DFT-LDA gives tetragonal Y3Zn (P4/mmm, #123) a volume per atom of 25.1 A^3/atom.
r2SCAN meta-GGA predicts that triclinic CaSi2O5 has an elastic stiffness C24 of 8.2 GPa, an elastic stiffness C25 of -35.3 GPa, an elastic stiffness C26 of -6.2 GPa, an elastic stiffness C34 of -20.2 GPa, an elastic stiffness C35 of -22.7 GPa and an elastic stiffness C36 of -9.2 GPa.
r2SCAN meta-GGA gives melt-quenched amorphous FeNiB (atomic ratio Fe:Ni:B = 84:6:10) (remark: a learned potential made the glass; this method failed its lab check) a vibrational thermal conductivity at 300 K of 0.98 W/m-K.
r2SCAN meta-GGA gives hexagonal Mg3CoRh2Sn3 (P-62m, #189) a CIELAB lightness L* of 75, a CIELAB red-green coordinate a* of 7, a b* (CIELAB color) of 7 and a chroma C* of 10.
r²SCAN+rVV10 predicts that Cs3Ca2NpSe6 (C2/m) has a Np–Se nearest-neighbor distance of 2.78 angstrom, a Ca–Se nearest-neighbor distance of 2.97 angstrom and a Cs–Se nearest-neighbor distance of 3.53 angstrom.
optPBE-vdW predicts that orthorhombic MgHg2Hf3Ti3Ag3 (Cmm2, #35) (ε = +1% along [010], all other strain components zero) has an average DOS within approximately ±0.4 eV of the Fermi level of 0.673 states/eV per atom.
r2SCAN meta-GGA predicts that amorphous Si48Sr29Ta23 oxynitride with 32% N (remark: a learned potential made the glass) has a calculated band gap including tail states of 2.830 eV.
r²SCAN+rVV10 gives monoclinic TlLaSiS4 (P2_1, #4) an average Tl Bader charge of 0.70 e, an average La Bader charge of 1.95 e, an average Si Bader charge of 2.70 e and an average S Bader charge of -1.34 e.
a fit to the RPA's screening (on r²SCAN's bands) predicts that orthorhombic BaSr3Sc2Ga2O10 (Ama2, #40) has an inverse range of the dielectric screening of 1.35 Å⁻¹.
r2SCAN meta-GGA gives monoclinic Ni3S (C2/m, #12) (under an applied pressure of 10 GPa) a volume per atom of 11.1 A^3/atom.
B3LYP predicts that orthorhombic RbCu2VS4 (Ama2, #40) has a calculated band-gap energy of 2.52 eV. Measurements on RbCu2VS4 (Ama2) find a band gap of 1.45 eV (optical measurement).
N12 gives a (0001) film of Zr2CuZn6 (about 11 Å thick (on the ordered crystal's own axes), with Hg for the outermost Zn) an average DOS within approximately ±0.2 eV of the Fermi level of 0.723 states/eV per atom.
r2SCAN meta-GGA gives monoclinic Y2Sc (C2/m, #12) a largest local spin moment inside an integration sphere of 0.30 Bohr magnetons.
r²SCAN+rVV10 gives tetragonal Ba5Sb2O2 (P4/mmm, #123) a shear modulus of 17.3 GPa, a Young's modulus of 45.6 GPa, a Poisson ratio (ν) of 0.32, a calculated density of 5.36 g cm⁻³, a bulk modulus −V(∂P/∂V) of 42.1 GPa and a universal anisotropy of 1.8.
SCAN gives monoclinic NaAuCl4 (C2/c, #15) (remark: doubtful) a hole conductivity effective mass (directional harmonic mean) of 2.295 m₀.
r²SCAN+rVV10 predicts that monoclinic C11H16BrN (P2_1, #4) has an unsigned quadrupole coupling constant (QCC) of Br of 46.2 MHz and a highest nuclear quadrupole resonance frequency of bromine of 23.3 MHz.
r2SCAN meta-GGA predicts that Mg3WN4 (Pmn21) has a highest phonon frequency ω_max of 929 cm^-1, a centroid of the phonon DOS of 425 cm^-1, a Debye temperature from the mean phonon frequency of 815 K, a largest phonon DOS gap of 127 cm^-1, a vibrational zero-point energy of 79.0 meV per atom and a specific heat at constant volume at 298 K of 0.448 J g⁻¹ K⁻¹.
r²SCAN shifted to the HSE06 gap with spin–orbit coupling predicts that BaAgPoF (P4/nmm) has a RI at 589 nm (polarization ⊥ c) of 3.09 and a nc(589 nm) of 2.94.
r2SCAN meta-GGA predicts that hexagonal SrDySi4N7 (P6_3mc, #186) (remark: 4f levels left out) has a formation energy relative to the convex hull of 1 meV per atom and a calculated density of 4.97 g cm⁻³.
r2SCAN meta-GGA gives orthorhombic SrRu2Si2 (Fddd, #70) an average interband ε₂ between 800 and 2500 nm of 24.
HSE06 hybrid DFT gives monoclinic BaTh(PO4)2 (C2/c, #15) a calculated band-gap energy of 7.50 eV.
r²SCAN with HSE06 band edges gives a Ca-on-Al antisite in orthorhombic Ca3AlP3 (Pnma, #62) (growth conditions giving the lowest defect formation energy) (remark: further charges may be stable) a midgap formation energy of 0.96 eV.
r2SCAN meta-GGA gives Pd3Bi2As (Cmc21) a DOS at EF with SOC of 0.41 per eV per atom.
r2SCAN meta-GGA gives cubic Sm3GaC (Pm-3m, #221) a volume per atom of 24.7 A^3/atom.
r2SCAN meta-GGA predicts that orthorhombic BaZn2Si2O7 (Cmcm, #63) (at 300 kelvin) has an a-axis phonon thermal conductivity κph of 3.3 W/m-K, a b-axis lattice thermal conductivity of 2.0 W/m-K and a lattice thermal conductivity along the c axis of 2.9 W/m-K.
r²SCAN with HSE06 band edges gives a W-on-Ca antisite in tetragonal Ba2CaWO6 (I4/m, #87) (remark: further charges may be stable) a number of singly occupied orbitals in the +4 charge state of 0.00 and a number of singly occupied orbitals in the +3 charge state of 1.
HSE06 hybrid DFT gives β-BaP2O6 an electronic contribution to the dielectric constant of 2.60, a refractive index n of 1.61, an optical birefringence of 0.006, a R (below Eg) of 0.055 and an electronic polarizability of 10.5 Å³ per formula unit. Measurements on BaP2O6 (amorphous) find a refractive index of 1.5899 (at 546.1 nm).
r²SCAN+rVV10 predicts that monoclinic SnNbO3F (P2_1/c, #14) has a volume per atom of 13.9 A^3/atom.
GGA-PBEsol predicts that orthorhombic NiCu3Al8 (C222, #21) (under an applied pressure of 12 GPa) has a volume per atom of 13.1 A^3/atom.
r²SCAN with HSE06 band edges predicts that Ca on Y's site in YF3 (P-3c1) (in the growth that favours it most) (remark: further charges may be stable) has a midgap formation energy of -1.94 eV.
r2SCAN meta-GGA gives Ca2CrNbO6 (P21/c) a shear modulus of 104 GPa and a Young's modulus of 262 GPa.
r2SCAN meta-GGA predicts that triclinic Co4Ni7Ir (P-1, #2) has a bulk modulus B0 of 228 GPa.